Task: estimate the r2SCAN+rVV10 result for orthorhombic CsGdMgS₃ (Cmcm).
Answer: atomic volume 28.4 Å3/atom

Q: What does r2SCAN+rVV10 give for orthorhombic BaLa₃Ga₄ (Pmmn)?
A: The atomic volume is 29.3 Å3/atom.

Task: estimate the PBEsol result for monoclinic ordered Cs₀.₅Rb₀.₅ScS₂ (Pm).
Answer: atomic volume 24.3 Å3/atom

Task: estimate the r2SCAN result for monoclinic LaY₃Hf₂Ta₂N₁₀ (Pm).
Answer: atomic volume 13.2 Å3/atom

Task: estimate the PET-OMAD-S (machine-learned potential) result for BaMgCu (P4/nmm) (-1% biaxial strain in the (001) plane).
Answer: atomic volume 29.5 Å3/atom

Q: What does MACE-MPA-0 (machine-learned potential) give for Be2ZnCdS4 (Pm)?
A: The atomic volume is 18.2 Å3/atom.

Q: What does r2SCAN give for orthorhombic Sc₇PS₅ (Cmcm)?
A: The atomic volume is 18.2 Å3/atom.

Task: estimate the r2SCAN+U result for cubic Ba₂PuTcO₆ (Fm3̄m).
Answer: atomic volume 15.1 Å3/atom

Task: estimate the r2SCAN+rVV10 result for monoclinic RuSbTe₄ (Pm) (NM calculation).
Answer: atomic volume 27.7 Å3/atom

Task: estimate the r2SCAN result for cubic Ru₇Cu (Fm3̄m).
Answer: atomic volume 13.4 Å3/atom

Task: estimate the r2SCAN result for monoclinic Rb₂AsS₃ (P2₁/c).
Answer: atomic volume 35.8 Å3/atom

Task: estimate the r2SCAN result for tetragonal TiV₂ (I4/mmm).
Answer: atomic volume 15.4 Å3/atom

Q: What does r2SCAN give for trigonal Zr₂PdAl₆ (P3̄m1)?
A: The atomic volume is 17.1 Å3/atom.

Q: What does PBEsol give for rhombohedral In₇P₂As₄Sb (R3m) (at a pressure of 4 GPa)?
A: The atomic volume is 26.6 Å3/atom.

Q: What does LDA+SOC give for 4H-Cu (P6₃/mmc)?
A: The atomic volume is 10.9 Å3/atom.
Experiment gives Cu (Fm-3m) a volume of 11.58 Å³/atom (diffraction).

Task: estimate the r2SCAN+rVV10 result for rhombohedral CdSb₂PbO₆ (R3).
Answer: atomic volume 15.8 Å3/atom

Q: What does r2SCAN+rVV10 give for rhombohedral MgBe₂S₃ (R3m)?
A: The atomic volume is 16.0 Å3/atom.

Q: What does r2SCAN give for Zr2Mo (Cmcm)?
A: The atomic volume is 20.4 Å3/atom.

Task: estimate the Stillinger-Weber (force field) result for monoclinic ordered Cd₀.₂₅Zn₀.₇₅S₀.₇₅Te₀.₂₅ (Cm).
Answer: atomic volume 23.1 Å3/atom

Task: estimate the r2SCAN+rVV10 result for W2Ti3C5 (P-6m2).
Answer: atomic volume 10.5 Å3/atom

Task: estimate the r2SCAN result for monoclinic La₂AuIn₂ (C2/m).
Answer: atomic volume 28.6 Å3/atom

Q: What does r2SCAN+rVV10 give for Ba6N3I2Cl (P-3m1)?
A: The atomic volume is 29.9 Å3/atom.

Q: What does HSE06 give for IrIn2 (C2/m)?
A: The atomic volume is 19.9 Å3/atom.

Q: What does rev-vdW-DF2 give for triclinic Sb₂AsI₉Br₆Cl₁₈ (P1̄)?
A: The atomic volume is 32.5 Å3/atom.